Computed values

At the r2SCAN+rVV10 level, C2H7I3N2O2 (space group P21/c) shows an average volume of carbon atoms by Bader partitioning of 6.7 Å^3, an average volume of hydrogen atoms by Bader partitioning of 3.7 Å^3, an average volume of oxygen atoms by Bader partitioning of 17.1 Å^3, an average volume of nitrogen atoms by Bader partitioning of 14.8 Å^3 and an average volume of iodine atoms by Bader partitioning of 48.4 Å^3.
In the lab, Cr3Ir (Pm-3n) shows a volume of 12.71 Å³/atom (diffraction). At the HSE06 level, Cr3Ir (space group Pm-3n) shows a mean atomic volume of 12.1 Å3/atom.
According to PBEsol+DMFT at 600 K, paramagnetic, La5Mn3N8 (space group Pmmm) (double counting: following, kelvin: 600) has a band gap of the paramagnetic state from DMFT of 0.0 eV, a largest screened local moment along one axis from paramagnetic DMFT of 3.70 μ_B and a largest instantaneous local magnetic moment along one axis from DMFT of 3.87 μ_B.
According to HSE06, a Ta_i center in Zn2TaN3 (space group Cmc21) (remark: further charges may be stable) has an E(4+/3+) - E_VBM of 1.48 eV, an E_CBM - E(4+/3+) of 2.02 eV, an E(3+/2+) - E_VBM of 2.46 eV and an E_CBM - E(3+/2+) of 1.04 eV.
According to r²SCAN, spinel MgSc2Se4 (space group Fd-3m) (at 300 K) has a 100 × F_cubic/F_harmonic at classical thermal displacements of 19, a 4ph percentage of the scattering rate of heat-carrying modes of 8 and a coherence contribution to lattice thermal conductivity in percent of 4.
According to r2SCAN+rVV10, Ba3TaAs3O (010) (space group Pnma) (outermost layer Ba, subsurface As, from the bulk band edges) has a conduction band minimum below the vacuum level of 2.03 eV.
As measured, CaMoO4 (I41/a) has a bulk modulus of 81 GPa (powellite, single crystal, 298 K, adiabatic). At the PET-OMAD-S (machine-learned potential) level, scheelite-type CaMoO4 (space group I41/a) shows a bulk modulus B of 81 GPa.
According to PBEsol, Zr3ZnO (110) (space group Cmcm) (6.5 Å film) has a workfunction of 3.54 eV.